[a hybrid's calculation of manganese's light (HSE06 ΔSCF on r²SCAN+U's structure, scaled to measurement)] scheelite SrWO4 (space group I41/a): Mn²⁺ emission energy = 2.35 eV